## Na2TlGaBr4 in P2/m
HSE06 results
calculated band gap: 3.48 eV

## monoclinic Ag2TiO3 (silver titanate) in C2/c, No. 15
HSE06 results
calculated band gap: 2.54 eV

## cubic CsK3AuCl3 in Pm-3m, No. 221, +3% (111) biaxial strain, out-of-plane dimension fixed
mBJ results
calculated band gap: 4.47 eV

## Cs2AgTaSe4 in Fddd, +2% uniaxial strain along [010], other dimensions held
rVV10 results
calculated band gap: 2.08 eV

## monoclinic CsSrVO4 in P2_1/m, No. 11
HSE06 results
calculated band gap: 5.67 eV

## monoclinic Sc3Co2Si4 (010) surface in C2/m, No. 12, 3.9 Å slab
r²SCAN results
calculated band gap: 0.00 eV

## monoclinic In3Al3As4P2 in Cm, No. 8
HSE06 results
calculated band gap: 1.68 eV

## P2Se3 in P21/c
HSE06 results
calculated band gap: 2.48 eV

## rhombohedral B4PAs2Sb in R3m, No. 160, +0.5% biaxial strain parallel to (11-20)
MS2 results
calculated band gap: 0.74 eV

## L10 MgIn
r²SCAN results
calculated band gap: 0.00 eV

## rhombohedral ordered GeSe0.5Te0.5 in R3m, No. 160, -1.5% [1-100] uniaxial strain
HSE06 results
calculated band gap: 0.29 eV

## tetragonal ordered Sr0.5Ca0.5Te2 (100) surface in P4/nbm, No. 125, 13.7 Å slab
sX-LDA results
calculated band gap: 1.10 eV

## orthorhombic SnZrO3 in Amm2, No. 38, -0.5% biaxial strain parallel to (010)
HSE06 results
calculated band gap: 2.89 eV

## rhombohedral ordered InAl0.5Ga0.5Se3 in R3m, No. 160, +1.5% strain along the [11-20] axis, no transverse cell relaxation
r2SCAN+D3(BJ) results
calculated band gap: 0.91 eV

## InGa3BP5 in R3m, -2.25% biaxial strain in the (11-20) plane, other dimensions held
HSE06 results
calculated band gap: 0.91 eV

## monoclinic Rb3Nb2AsSe11 in Cc, No. 9
PBE+D3 results
calculated band gap: 1.13 eV

## monoclinic Sc2AlNbO7 in C2/m, No. 12, ordered C2/m structure with 0% unlike-atom pairs
PBEsol results
calculated band gap: 1.59 eV

## monoclinic Na2TbHoS4 in P2/m, No. 10
HSE06 results
remark: 4f levels left out
calculated band gap: 3.19 eV

## hexagonal Ca3PtSn3Ge2 in P-62m, No. 189
HSE06 results
calculated band gap: 0.00 eV

## AgHfVO5 in C2/c
evGW@r2SCAN results
calculated band gap: 5.06 eV

## Rb2PaO4 in I4/mmm
HSE06 results
calculated band gap: 0.61 eV

## monoclinic Cu2MoO4(SeO3) in P2_1/c, No. 14
HSE06 results
calculated band gap: 3.46 eV

## SrHOI in Pnma, (010) surface, 10.5 Å film
r2SCAN+D3(BJ) results
calculated band gap: 4.00 eV

## CeGaO3 in Pnma
HSE06 results
calculated band gap: 3.39 eV

## SrRh2O4 in Pnma
HSE06 results
calculated band gap: 2.48 eV

## half-Heusler ScPdSb, +1.5% (001) biaxial strain, out-of-plane dimension fixed
vdW-DF-C09 results
calculated band gap: 0.20 eV
experimental value: unstrained ScPdSb (F-43m): band gap 0.23 eV

## ThAg2 in P6/mmm
r²SCAN results
calculated band gap: 0.00 eV

## monoclinic NiAuZn4 in C2/m, No. 12
r²SCAN results
calculated band gap: 0.00 eV

## cubic ScBi (scandium bismuthide) in Pm-3m, No. 221
HSE06 results
calculated band gap: 0.00 eV

## monoclinic Rh5Sn in C2/m, No. 12
MVS results
calculated band gap: 0.00 eV

## trigonal ordered Sc0.5Al0.5N in P3m1, No. 156, -0.8% biaxial strain parallel to (0001)
WC results
calculated band gap: 2.97 eV

## monoclinic Li2Fe3SnO8 in Cc, No. 9
HSE06 results
calculated band gap: 1.23 eV